Calculated properties

With r2SCAN meta-GGA, we obtain for Sr2NiIrO5 in P4/mmm an energy of formation of -1.85 eV per atom.

Calculations on LiBrO4 in P2/c with rev-vdW-DF2 yield an energy of formation of -0.15 eV per atom.

With r2SCAN meta-GGA, we obtain for Tl2Te3 in Immm an energy of formation of -0.23 eV per atom. In experiments on Tl2Te3 (C2/c), the formation enthalpy is -90.2 kJ/mol (at 298 K, by electromotive force measurements).

With r²SCAN+rVV10, we obtain for KZrS2 in R-3m an energy of formation of -1.78 eV per atom.

With DFT (PBEsol), we obtain for BaZnS2 in Pnma an energy of formation of -1.47 eV per atom.

With r²SCAN+U, we obtain for Mn2AlSbO6 in R3 an energy of formation of -2.28 eV per atom.

With WC, we obtain for VMo3N4 in P-6m2 (remark: doubtful: it includes the strain energy of another functional's geometry) an energy of formation of -0.97 eV per atom.

Calculations on K2PtSb2 in Cmcm with DFT (PBE) yield an energy of formation of -0.47 eV per atom.